{"formula": "NaCa3Zn2", "sg": "P4mm", "case": "on the lattice of SrCa3Zn2", "xc": "DFT-r2SCAN", "remark": "without LO-TO splitting", "top optical phonon [cm-1]": 157}
{"formula": "Pb3CdS2Se2", "sg": "R3m", "case": "-3% uniaxial strain along [11-20]", "xc": "DFT-r2SCAN", "remark": "without LO-TO splitting", "top optical phonon [cm-1]": 239}
{"formula": "CoMo3", "sg": "Immm", "case": "-0.5% uniaxial strain along [001]", "xc": "SevenNet-l3i5 (machine-learned potential)", "remark": "without LO-TO splitting", "top optical phonon [cm-1]": 223}
{"formula": "Ag2CdGeS2Se2", "sg": "Fmm2", "xc": "DFT-r2SCAN", "remark": "without LO-TO splitting", "top optical phonon [cm-1]": 348}
{"formula": "GeO2", "sg": "Pna21", "xc": "DFT-r2SCAN", "remark": "without LO-TO splitting", "top optical phonon [cm-1]": 951, "measured": "GeO2 (rutile, P42/mnm): highest zone-centre phonon = 870 cm⁻¹ (B2g Raman)"}
{"formula": "MgLu2IrO6", "sg": "R-3", "xc": "DFT-r2SCAN", "remark": "without LO-TO splitting", "top optical phonon [cm-1]": 700}
{"formula": "NaLiS", "sg": "P4/nmm", "xc": "DFT-r2SCAN", "remark": "without LO-TO splitting", "top optical phonon [cm-1]": 450}
{"formula": "Cs2AgRhCl6", "sg": "P-3m1", "case": "+2% biaxial strain in the (10-10) plane", "xc": "DFT-PBEsol", "remark": "without LO-TO splitting", "top optical phonon [cm-1]": 315}
{"formula": "SnPO3F", "sg": "P21/c", "xc": "r²SCAN+rVV10", "remark": "without LO-TO splitting", "top optical phonon [cm-1]": 1188}
{"formula": "MgGeAl2In2O8", "sg": "Cm", "xc": "MACE-MPA-0 (machine-learned potential)", "remark": "without LO-TO splitting", "top optical phonon [cm-1]": 694}
{"formula": "MgGa2Se4", "sg": "R-3m", "case": "on the lattice of MgAl2Se4", "xc": "vdW-DF3-opt2", "remark": "without LO-TO splitting", "top optical phonon [cm-1]": 312}
{"formula": "CaGeWO6", "sg": "P-31c", "xc": "DFT-r2SCAN", "remark": "without LO-TO splitting", "top optical phonon [cm-1]": 808}
{"formula": "Ir2Si", "sg": "Fm-3m", "xc": "MACE-MPA-0 (machine-learned potential)", "remark": "without LO-TO splitting", "top optical phonon [cm-1]": 321}
{"formula": "PbWF6", "sg": "R-3", "xc": "PET-OMat-S (machine-learned potential)", "remark": "doubtful: it relaxed to a cell whose proportions differ from the given one's by over 8%; without LO-TO splitting", "top optical phonon [cm-1]": 555}
{"formula": "MnSbSe4", "sg": "P2/m", "xc": "r²SCAN+rVV10", "remark": "without LO-TO splitting", "top optical phonon [cm-1]": 271}
{"formula": "V3Cu", "sg": "Cmmm", "xc": "PET-MAD-S 1.6 (machine-learned potential)", "remark": "without LO-TO splitting", "top optical phonon [cm-1]": 278}
{"formula": "Zr3V3C5N", "sg": "P4/mmm", "xc": "MACE-MPA-0 (machine-learned potential)", "remark": "without LO-TO splitting", "top optical phonon [cm-1]": 684}
{"formula": "Tb2SiO4Se", "sg": "Pbcm", "xc": "DFT-r2SCAN", "remark": "without LO-TO splitting", "top optical phonon [cm-1]": 975}
{"formula": "SrSi(PO4)2", "sg": "C2/m", "xc": "DFT-r2SCAN", "remark": "without LO-TO splitting", "top optical phonon [cm-1]": 1226}
{"formula": "InTeSe3", "sg": "P21/m", "xc": "r²SCAN+rVV10", "remark": "has imaginary modes; without LO-TO splitting", "top optical phonon [cm-1]": 216}
{"formula": "Li2TeIBr5", "sg": "Cm", "case": "-2% uniaxial strain along [100]", "xc": "PET-OMat-S+D3(BJ) (machine-learned potential)", "remark": "without LO-TO splitting", "top optical phonon [cm-1]": 278}
{"formula": "CoMnSc2O6", "sg": "P21/c", "xc": "r²SCAN+U", "remark": "without LO-TO splitting", "top optical phonon [cm-1]": 664}
{"formula": "NaLi2BrI2", "sg": "I4/mmm", "case": "at 3 GPa", "xc": "DFT-PBEsol", "remark": "without LO-TO splitting", "top optical phonon [cm-1]": 223}
{"formula": "Al4PAs3", "sg": "R3m", "case": "at 4 GPa", "xc": "DFT-PBEsol", "remark": "without LO-TO splitting", "top optical phonon [cm-1]": 455}
{"formula": "MnPt6Zn", "sg": "P4/mmm", "xc": "SevenNet-0 (machine-learned potential)", "remark": "without LO-TO splitting", "top optical phonon [cm-1]": 169}
{"formula": "Li2TlGaTe4", "sg": "I-4", "xc": "DFT-r2SCAN", "remark": "without LO-TO splitting", "top optical phonon [cm-1]": 329}
{"formula": "ordered Zr0.5Ti0.5Ta2Mo3", "sg": "C2/m", "xc": "DFT-PBEsol", "remark": "without LO-TO splitting", "top optical phonon [cm-1]": 255}
{"formula": "Tl2BaSn2Te4", "sg": "C2/m", "xc": "DFT-r2SCAN", "remark": "without LO-TO splitting", "top optical phonon [cm-1]": 147}
{"formula": "BiRuTe", "sg": "P21/c", "xc": "DFT-r2SCAN", "remark": "without LO-TO splitting", "top optical phonon [cm-1]": 244}
{"formula": "LaPdZn2Si", "sg": "Imm2", "xc": "PET-OMat-S (machine-learned potential)", "remark": "without LO-TO splitting", "top optical phonon [cm-1]": 291}
{"formula": "K2ScSi4O10F", "sg": "I4/m", "xc": "DFT-r2SCAN", "remark": "without LO-TO splitting", "top optical phonon [cm-1]": 1146}
{"formula": "CIN", "sg": "P4/nmm", "xc": "rVV10", "remark": "without LO-TO splitting", "top optical phonon [cm-1]": 2140, "measured": "CIN (R3m): highest zone-centre phonon = 2172 cm⁻¹ (78 K, Raman)"}